| Formula | Symmetry | Theory | Result | measured |
|---|---|---|---|---|
| KH2PO4 | P-1 | r2SCAN shifted to the HSE06 gap | refractive index in the long-wavelength limit 1.51; high-frequency dielectric constant ε∞ 2.28; 589 nm refractive index 1.52; zero-frequency electronic birefringence Δn(0) 0.052; 589 nm birefringence 0.054; Abbe number Vd 87 | KH2PO4 (I-42d): refractive index = 1.474 (at 488 nm), electronic permittivity = 2.28 (single crystal, at 500 nm, in the basal plane, square of index near 500 nm, not long-wavelength limit), size of the birefringence = 0.034 (single crystal, at 1064 nm) |
| Be₃N₂ | Ia-3, cubic | r2SCAN shifted to the HSE06 gap | refractive index in the long-wavelength limit 2.04; high-frequency dielectric constant ε∞ 4.15; 589 nm refractive index 2.06; Abbe number Vd 59; direct absorption onset at α = 1 μm⁻¹ 6.27 eV; computed absorption onset energy minus bandgap 1.70 eV | - |
| Sr₂InRuO₆ | P2₁/c, monoclinic | r2SCAN shifted to the HSE06 gap | refractive index in the long-wavelength limit 2.25; high-frequency dielectric constant ε∞ 5.07; 589 nm refractive index 2.39; zero-frequency electronic birefringence Δn(0) 0.017; 589 nm birefringence 0.034; direct absorption onset at α = 1 μm⁻¹ 2.90 eV | - |
| C11H17CdCl2N3 | P-1 | r2SCAN+rVV10 shifted to the HSE06 gap | refractive index in the long-wavelength limit 1.72; high-frequency dielectric constant ε∞ 2.97; 589 nm refractive index 1.76; zero-frequency electronic birefringence Δn(0) 0.224; 589 nm birefringence 0.265; Abbe number Vd 25 | - |
| RbAgPuCl₆ | P-31c, trigonal | r2SCAN+rVV10 shifted to the HSE06 gap | refractive index in the long-wavelength limit 1.78; high-frequency dielectric constant ε∞ 3.15; 589 nm refractive index 1.90; zero-frequency electronic birefringence Δn(0) 0.101; 589 nm birefringence 0.325; direct absorption onset at α = 1 μm⁻¹ 1.85 eV | - |
| FrVMo₂O₈ | P-3m1, trigonal | r2SCAN+U shifted to the HSE06 gap | refractive index in the long-wavelength limit 1.88; high-frequency dielectric constant ε∞ 3.55; 589 nm refractive index 1.95; zero-frequency electronic birefringence Δn(0) 0.019; 589 nm birefringence 0.039; direct absorption onset at α = 1 μm⁻¹ 2.87 eV | - |
| KLi₄AlO₄ | P2₁/c, monoclinic | r2SCAN shifted to the HSE06 gap | refractive index in the long-wavelength limit 1.60; high-frequency dielectric constant ε∞ 2.55; 589 nm refractive index 1.61; zero-frequency electronic birefringence Δn(0) 0.013; 589 nm birefringence 0.015; Abbe number Vd 53 | - |
| Mg2TaMoO6 | P21/m | r2SCAN+U shifted to the HSE06 gap | refractive index in the long-wavelength limit 2.19; high-frequency dielectric constant ε∞ 4.78; 589 nm refractive index 2.30; zero-frequency electronic birefringence Δn(0) 0.122; 589 nm birefringence 0.191; direct absorption onset at α = 1 μm⁻¹ 2.83 eV | - |
| RbScPo₂ | R-3m, rhombohedral | r2SCAN shifted to the HSE06 gap + spin-orbit coupling | refractive index in the long-wavelength limit 2.97; high-frequency dielectric constant ε∞ 8.82; 589 nm refractive index 3.22; zero-frequency electronic birefringence Δn(0) 0.429; 589 nm birefringence 0.235; direct absorption onset at α = 1 μm⁻¹ 1.12 eV | - |
| EuCl₃·6H₂O | P2/c, monoclinic | r2SCAN+rVV10 shifted to the HSE06 gap | refractive index in the long-wavelength limit 1.58; high-frequency dielectric constant ε∞ 2.51; 589 nm refractive index 1.61; zero-frequency electronic birefringence Δn(0) 0.029; 589 nm birefringence 0.045; Abbe number Vd 18 | refractive index = 1.57 (at 589 nm, least principal value) |
| Cm2H4Se | R-3m | r2SCAN shifted to the HSE06 gap | refractive index in the long-wavelength limit 2.74; high-frequency dielectric constant ε∞ 7.52; 589 nm refractive index 3.14; zero-frequency electronic birefringence Δn(0) 0.097; 589 nm birefringence 0.361; direct absorption onset at α = 1 μm⁻¹ 2.24 eV | - |
| Cs₂RbTlI₄ | P2/m, monoclinic | r2SCAN+rVV10 shifted to the HSE06 gap | refractive index in the long-wavelength limit 1.84; high-frequency dielectric constant ε∞ 3.38; 589 nm refractive index 1.90; zero-frequency electronic birefringence Δn(0) 0.011; 589 nm birefringence 0.014; Abbe number Vd 20 | - |
| Tl₂Tb₂HfSe₆ | C2/m, monoclinic | r2SCAN+rVV10 shifted to the HSE06 gap | refractive index in the long-wavelength limit 2.71; high-frequency dielectric constant ε∞ 7.32; 589 nm refractive index 3.02; zero-frequency electronic birefringence Δn(0) 0.051; 589 nm birefringence 0.110; direct absorption onset at α = 1 μm⁻¹ 2.55 eV | - |
| CdCl2-type CoCl2 | R-3m | r2SCAN+U+rVV10 shifted to the HSE06 gap | refractive index in the long-wavelength limit 1.88; high-frequency dielectric constant ε∞ 3.54; 589 nm refractive index 1.92; zero-frequency electronic birefringence Δn(0) 0.065; 589 nm birefringence 0.071; Abbe number Vd 35 | refractive index = 1.51 (at 630 nm) |
| ordered Ga₀.₅Al₀.₅N | P3m1, trigonal | r2SCAN shifted to the HSE06 gap | refractive index in the long-wavelength limit 2.10; high-frequency dielectric constant ε∞ 4.42; 589 nm refractive index 2.15; zero-frequency electronic birefringence Δn(0) 0.035; 589 nm birefringence 0.038; Abbe number Vd 35 | Ga0.5Al0.5N (alloy, P63mc): electronic permittivity = 4.4 (film, in the basal plane, infrared ellipsometry) |
| K₂Tl₂CdCl₆ | C2/m, monoclinic | r2SCAN+rVV10 shifted to the HSE06 gap | refractive index in the long-wavelength limit 1.80; high-frequency dielectric constant ε∞ 3.23; 589 nm refractive index 1.84; zero-frequency electronic birefringence Δn(0) 0.032; 589 nm birefringence 0.038; Abbe number Vd 26 | - |
| Na₃LiAg₄F₈ | C2/m, monoclinic | r2SCAN shifted to the HSE06 gap | refractive index in the long-wavelength limit 1.64; high-frequency dielectric constant ε∞ 2.69; 589 nm refractive index 1.66; zero-frequency electronic birefringence Δn(0) 0.029; 589 nm birefringence 0.029; Abbe number Vd 35 | - |
| GeAsTe | Pnna, orthorhombic | r2SCAN+rVV10 shifted to the HSE06 gap | refractive index in the long-wavelength limit 3.24; high-frequency dielectric constant ε∞ 10.5; 589 nm refractive index 3.89; zero-frequency electronic birefringence Δn(0) 0.155; 589 nm birefringence 0.369; direct absorption onset at α = 1 μm⁻¹ 1.79 eV | - |
| Rb₄SrNp₃O₁₂ | Im-3m, cubic | r2SCAN shifted to the HSE06 gap | refractive index in the long-wavelength limit 2.00; high-frequency dielectric constant ε∞ 4.01; 589 nm refractive index 2.06; Abbe number Vd 22; direct absorption onset at α = 1 μm⁻¹ 4.11 eV; computed absorption onset energy minus bandgap 0.57 eV | - |
| RaBeH4 | Ama2 | r2SCAN shifted to the HSE06 gap | refractive index in the long-wavelength limit 1.81; high-frequency dielectric constant ε∞ 3.27; 589 nm refractive index 1.85; zero-frequency electronic birefringence Δn(0) 0.030; 589 nm birefringence 0.032; Abbe number Vd 27 | - |
| Na₅AuP₂ | P6₃/mmc, hexagonal | r2SCAN shifted to the HSE06 gap | refractive index in the long-wavelength limit 2.58; high-frequency dielectric constant ε∞ 6.64; 589 nm refractive index 3.28; zero-frequency electronic birefringence Δn(0) 0.752; 589 nm birefringence 1.646; direct absorption onset at α = 1 μm⁻¹ 1.74 eV | - |
| Na₃Ac₃US₈ | R-3m, rhombohedral | r2SCAN+rVV10 shifted to the HSE06 gap | refractive index in the long-wavelength limit 2.06; high-frequency dielectric constant ε∞ 4.25; 589 nm refractive index 2.13; zero-frequency electronic birefringence Δn(0) 0.145; 589 nm birefringence 0.175; direct absorption onset at α = 1 μm⁻¹ 2.74 eV | - |
| CuTaF6 | R-3 | r2SCAN shifted to the HSE06 gap | refractive index in the long-wavelength limit 1.79; high-frequency dielectric constant ε∞ 3.22; 589 nm refractive index 2.00; zero-frequency electronic birefringence Δn(0) 0.064; 589 nm birefringence 0.101; Abbe number Vd 2.9 | - |
| Ba2MnN3 | Cmce | r2SCAN shifted to the HSE06 gap | refractive index in the long-wavelength limit 2.79; high-frequency dielectric constant ε∞ 7.77; 589 nm refractive index 3.02; zero-frequency electronic birefringence Δn(0) 0.173; 589 nm birefringence 0.288; direct absorption onset at α = 1 μm⁻¹ 1.58 eV | - |
| Rb3K2OsO6 | C2/m | r2SCAN shifted to the HSE06 gap | refractive index in the long-wavelength limit 2.27; high-frequency dielectric constant ε∞ 5.15; 589 nm refractive index 1.69; zero-frequency electronic birefringence Δn(0) 0.267; 589 nm birefringence 0.487; direct absorption onset at α = 1 μm⁻¹ 1.40 eV | - |
| C₁₀H₈Cl₃N₃OS | P-1, triclinic | r2SCAN+rVV10 shifted to the HSE06 gap | refractive index in the long-wavelength limit 2.01; high-frequency dielectric constant ε∞ 4.04; 589 nm refractive index 2.40; zero-frequency electronic birefringence Δn(0) 0.703; 589 nm birefringence 1.452; direct absorption onset at α = 1 μm⁻¹ 2.24 eV | - |
| RbTaSBr₄ | C2, monoclinic | r2SCAN+rVV10 shifted to the HSE06 gap | refractive index in the long-wavelength limit 2.12; high-frequency dielectric constant ε∞ 4.50; 589 nm refractive index 2.24; zero-frequency electronic birefringence Δn(0) 0.126; 589 nm birefringence 0.151; Abbe number Vd 11 | - |
| Sr₂CdPuO₆ | P2₁/c, monoclinic | r2SCAN shifted to the HSE06 gap | refractive index in the long-wavelength limit 2.07; high-frequency dielectric constant ε∞ 4.29; 589 nm refractive index 2.14; zero-frequency electronic birefringence Δn(0) 0.026; 589 nm birefringence 0.037; direct absorption onset at α = 1 μm⁻¹ 2.77 eV | - |
| InSiTe3 | C2/m | r2SCAN+rVV10 shifted to the HSE06 gap | refractive index in the long-wavelength limit 3.23; high-frequency dielectric constant ε∞ 10.4; 589 nm refractive index 3.83; zero-frequency electronic birefringence Δn(0) 0.399; 589 nm birefringence 0.701; direct absorption onset at α = 1 μm⁻¹ 1.46 eV | - |
| Li₂AgBi₃Se₆ | C2/m, monoclinic | r2SCAN shifted to the HSE06 gap + spin-orbit coupling | refractive index in the long-wavelength limit 4.01; high-frequency dielectric constant ε∞ 16.1; 589 nm refractive index 4.90; zero-frequency electronic birefringence Δn(0) 0.253; 589 nm birefringence 0.430; direct absorption onset at α = 1 μm⁻¹ 0.98 eV | - |
| C₁₂H₁₅N₇O₂ | P2₁/m, monoclinic | r2SCAN+rVV10 shifted to the HSE06 gap | refractive index in the long-wavelength limit 1.78; high-frequency dielectric constant ε∞ 3.18; 589 nm refractive index 1.83; zero-frequency electronic birefringence Δn(0) 0.451; 589 nm birefringence 0.516; Abbe number Vd 21 | - |
| KMnCmWO₆ | P2₁, monoclinic | r2SCAN+U shifted to the HSE06 gap | refractive index in the long-wavelength limit 2.17; high-frequency dielectric constant ε∞ 4.70; 589 nm refractive index 2.25; zero-frequency electronic birefringence Δn(0) 0.064; 589 nm birefringence 0.091; Abbe number Vd 18 | - |